DFT results

BaAl2Sb4 in C2/m, no. 12 was studied in r2SCAN+rVV10, where its energy of formation equals -0.41 eV/atom.

S on Si's site in Ag2BeSiS4 in I-4 was studied in r2SCAN with HSE06 band edges, where its transition level above valence band (-1/-2) equals 1.89 eV, its transition level below conduction band (-1/-2) equals 1.49 eV, its transition level above valence band (-2/-4) equals 2.79 eV and its transition level below conduction band (-2/-4) equals 0.59 eV.

LaPtZnGe2 in I-4m2, no. 119 was studied in r2SCAN, where its electrons per atom (filled shells, Zn 3d) equals 9.9, its band centre from the Fermi level (filled shells, Zn 3d) equals -7.86 eV, its electrons per atom (filled shells, Ge 4s) equals 1.4, its band centre from the Fermi level (filled shells, Ge 4s) equals -9.27 eV, its electrons per atom (filled shells, Ge 4p) equals 3.1 and its band centre from the Fermi level (filled shells, Ge 4p) equals -3.56 eV.

Ac3FeO6 in Cmc2_1, no. 36 was studied in r2SCAN+U, where its effective density of valence states at 300 K equals 2.9e+20 per cm³, its distance to the next valence band of its spin equals 0.00 eV and its distance to the valence top of the other spin equals 0.37 eV.

TiS3 in P2_1/m, no. 11 (based on the r²SCAN-rVV10 crystal structure) was studied in HISS, where its calculated band gap equals 1.47 eV. Measurements on TiS3 (P21/m) find an optical gap of 1.0 eV (rounded literature value).

Sc2GaAl3P6 in P31m was studied in r2SCAN-L, where its volume equals 22.1 Å³/atom.

Within RPA+ on r2SCAN's orbitals, Sb(i) migration in zinc blende GaAs (1+ charge state) is found to have a migration barrier (in all three dimensions) of 0.88 eV.

Within r2SCAN, LaAlMoO6 in P312 is found to have a quadrupole coupling size (Al) of 1.21 MHz, a highest NQR line (Al) of 0.364 MHz, a field gradient Vzz (Mo) of 1.95 ×10²¹ V/m², a field gradient's asymmetry (Mo) of 0.00, a quadrupole coupling size (Mo) of 1.04 MHz and a highest NQR line (Mo) of 0.311 MHz.

Within r2SCAN, Ba2BiScTi2O9 in Cmmm, no. 65 is found to have an electrons per atom (filled shells, Sc 3d) of 1.3, a band centre from the valence band top (filled shells, Sc 3d) of -2.63 eV, an electrons per atom (filled shells, Ti 3d) of 2.0, a band centre from the valence band top (filled shells, Ti 3d) of -3.06 eV, an electrons per atom (filled shells, O 2p) of 5.0 and a band centre from the valence band top (filled shells, O 2p) of -1.97 eV.

Ca5SnBr4 in I4/m, no. 87 was studied in r2SCAN, where its density equals 3.66 g/cm³, its energy above competing phases equals 183 meV/atom, its cohesive energy equals 3.34 eV/atom and its states at Fermi level equals 0.48 per eV per atom.

Within BEEF-vdW, Sc4Pt2Ag(10-11) surface in R-3m, no. 166 (7.9 Å thick film) is found to have a work function of 3.29 eV.

Within r2SCAN, LiHoW2O8 in P2/c is found to have an electron density of states mass of 5.4 m_e, an effective density of conduction states at 300 K of 3.2e+20 per cm³, a distance to the next conduction band of 0.00 eV, a hole mass of 3.4 m_e, a hole density of states mass of 4.1 m_e and an effective density of valence states at 300 K of 2.1e+20 per cm³.

Within r2SCAN with HSE06 band edges, H in an interstitial position in cubic La2O3 (at the defect's most favorable μ limit) (remark: further charges may be stable) is found to have a formation energy with Fermi level at valence band top (charge +1) of -1.91 eV and a formation energy with Fermi level at valence band top (charge -1) of 4.01 eV.

Within HSE06, BeZn4S4Te in R3m, no. 160 (-2.4% uniaxial deformation along [11-20]) is found to have a mean transverse strain of 0.663 %.

Within r2SCAN+U shifted to the HSE06 gap, KVO(PO4) in P212121 is found to have an onset of direct absorption at 1 per μm of 4.52 eV, a calculated onset above band gap of 0.05 eV, an onset of direct absorption at 10 per μm of 6.45 eV, a direct absorption at 589 nm of 0.00 per μm and an efficiency of an ideal solar cell 0.5 μm thick by direct absorption of 0.0 %.

BaMgZn2Al in I-4m2, no. 119 was studied in r2SCAN, where its energy of formation equals -0.21 eV/atom.

NaBi2ScO6 in R3, no. 146 was studied in r2SCAN shifted to the HSE06 gap, where its calculated onset above band gap equals 0.03 eV, its onset of direct absorption at 10 per μm equals 2.61 eV, its direct absorption at 589 nm equals 4.4 per μm and its efficiency of an ideal solar cell 0.5 μm thick by direct absorption equals 26.1 %.

Within r2SCAN+rVV10 with HSE06 band edges, Si replacing B in Bi3B5O12 in Pnma, no. 62 (4c site at fractional coordinates (0.2, 0.25, 0.99), growth optimized for forming this defect) is found to have a formation energy with Fermi level in mid gap of 0.32 eV.

Within r2SCAN, SrTm2O4 in Pnma, no. 62 is found to have an energy of formation of -3.74 eV/atom.

Pt2AuBi4 in Fd-3m, no. 227 was studied in r2SCAN+rVV10, where its permittivity at 633 nm (ε1) equals 4.7 and its permittivity at 633 nm (ε2) equals 29.

Within r2SCAN+rVV10, GaTh4Se3 in Pm-3m, no. 221 is found to have an interband ε2 (3 eV) of 7.8 and an interband ε2 (5 eV) of 5.1.

Sr2SnGeTe4 in P2/m, no. 10 was studied in r2SCAN+rVV10, where its hole mass (at 2° from [101]) equals 0.75 m_e, its hole mass (along b) equals 0.83 m_e and its hole mass (at 2° from [10−1]) equals 1.8 m_e.

Pb2Zr3S8 in C2/m, no. 12 was studied in r2SCAN+rVV10, where its field gradient Vzz (Pb) equals 9.69 ×10²¹ V/m² and its field gradient's asymmetry (Pb) equals 0.95.

Within r2SCAN, Ba2TiSnO6 in Fm-3m, no. 225 is found to have an energy of formation of -2.94 eV/atom.

Within r2SCAN+rVV10, C4H6N6O5 in P2_1, no. 4 is found to have a mean Bader charge (C) of 1.13 e, a mean Bader charge (H) of 0.19 e, a mean Bader charge (O) of -0.64 e and a mean Bader charge (N) of -0.40 e.

Within r2SCAN+rVV10 with HSE06 band edges, the NbFeSb(110) (F-43m)/LiTa3O8(110) (C2/c) heterojunction is found to have a valence offset (film less substrate) of 3.92 eV and a conduction offset (film less substrate) of 0.27 eV.

Within r2SCAN, 6R-CaSi2 in R-3m is found to have a mean phonon frequency (Ca) of 171 cm-1 and a mean phonon frequency (Si) of 283 cm-1.

BaMg3Ge2 in C2/m, no. 12 was studied in r2SCAN, where its plasma frequency equals 2.37 eV, its rms Fermi velocity equals 4.09 ×10⁵ m/s, its resistivity times mean free path equals 38.8 ×10⁻¹⁶ Ω m², its lowest plasma frequency equals 1.34 eV, its highest plasma frequency equals 2.75 eV and its resistivity times mean free path along best axis equals 29.5 ×10⁻¹⁶ Ω m².

Within r2SCAN with spin–orbit coupling, Ba3Hf2Se7 in I4/mmm, no. 139 (remark: The undoped crystal's own electrons and holes change the coefficient by 10 μV/K or more up to 10¹⁸ per cm³ at 600 K and up to 10¹⁹ at 900 K, and the second set's often at heavier doping and lower temperature too. Those values, of which some even have their sign reversed, hang on the gap, and on giving electrons and holes the same relaxation time. r2SCAN usually makes a gap too narrow. HSE06 gives these bands a gap of 0.94 eV) is found to have a undoped Seebeck coefficient with scattering by density of states (300 K) of -963 μV/K, a undoped Seebeck coefficient with scattering by density of states (600 K) of -548 μV/K and a undoped Seebeck coefficient with scattering by density of states (900 K) of -391 μV/K.

Within r2SCAN+rVV10, Ba5P4 in Cmce, no. 64 is found to have a gap slope with pressure of -49.2 meV/GPa, a calculated gap slope with log volume of 1.91 eV, a calculated least direct gap slope with log volume of 1.17 eV and a hydrostatic bulk modulus of 38.8 GPa.

Within r2SCAN, RaMg2RuH8 in P4_2/mmc, no. 131 is found to have a mean electron mass of 0.63 m_e.

Within r2SCAN, La2MgIn2 in P4/mbm, no. 127 is found to have a mean Bader basin volume (La) of 27.8 Å³, a mean Bader basin volume (Mg) of 16.2 Å³ and a mean Bader basin volume (In) of 41.3 Å³.